Computed values

r2SCAN+U run on orthorhombic Ir3 O20 Ru2 Si2 Ti3 (Cmm2, #35) finished: modulus of elasticity in shear = 125 GPa, elastic modulus = 326 GPa
DFT-LDA run on BaAl2S4 (I422) finished: volume per atom = 23.9 Å³ per atom
r2SCAN shifted to the HSE06 gap + spin-orbit coupling run on tetragonal thallium uranate (I4/mmm, #139) finished: ordinary refractive index at 589 nm = 2.26, refractive index along the c axis at 589 nm = 2.34
r²SCAN run on monoclinic disodium cyanamide (C2/m, #12) finished: volume per atom = 12.8 Å³ per atom
r²SCAN run on Zr2AgAu2 (P4/mbm) finished: C11 = 188 GPa, C12 = 112 GPa, C13 = 112 GPa, C33 = 183 GPa, C44 = 57.6 GPa, C66 = 67.3 GPa
r²SCAN run on orthorhombic Pd2 Si1 Yb1 (Pnma, #62) finished: number of 3p electrons per silicon atom in filled states = 2.9, Si 3p-band center vs. EF (occupied states) = -3.49 eV
r²SCAN run on orthorhombic La1 Mn1 N4 Zr2 (Cmcm, #63) finished: ρλ along the worst axis = 60.2 ×10⁻¹⁶ Ω m²
PET-MAD-S 1.6 (machine-learned potential) run on monoclinic Bi1 Sb3 Te6 (P2_1/m, #11) finished: polycrystalline shear modulus in the Voigt-Reuss-Hill approximation = 9.10 GPa, isotropic Young's modulus in the Voigt–Reuss–Hill (VRH) scheme = 23.53 GPa, Poisson's ratio νH in the Hill approximation = 0.292, vL (polycrystal) = 2.248 km s⁻¹, transverse elastic wave velocity in the polycrystal = 1.217 km s⁻¹, elastic Debye temperature θD = 122.2 K; vs measured: Bi1 Sb3 Te6 (alloy, R-3m): shear modulus = 20 GPa (ultrasonic pulse-echo); Bi0.5Sb1.5Te3 (alloy, R-3m): Young's modulus = 48 GPa (polycrystal, spark plasma sintered, grain size about 0.5 um, pulse-echo), Poisson's ratio = 0.28 (polycrystal, hot pressed)
r²SCAN run on tetragonal Cu1 Fe1 Nb6 (I4/mmm, #139) finished: volume per atom = 16.5 Å³ per atom
r²SCAN run on rhombohedral Cu2 Mg4 Ni1 (R-3m, #166) finished: number of 3d electrons per nickel atom in filled states = 9.1, Ni 3d-band center vs. EF (occupied states) = -1.45 eV, number of 3d electrons per copper atom in filled states = 9.9, Cu 3d-band center vs. EF (occupied states) = -3.19 eV
r2SCAN+rVV10 run on monoclinic Na2 Np1 Se3 (C2/m, #12) finished: maximum sphere-projected spin moment = 3.04 μ_B
HSE06+D3 run on tetragonal Ag2 Ga1 In1 Se4 (I-4, #82) finished: theoretical bandgap energy = 1.26 eV; vs measured: AgGa0.5In0.5Se2 (alloy, I-42d): band gap = 1.4 eV (optical transmission edge)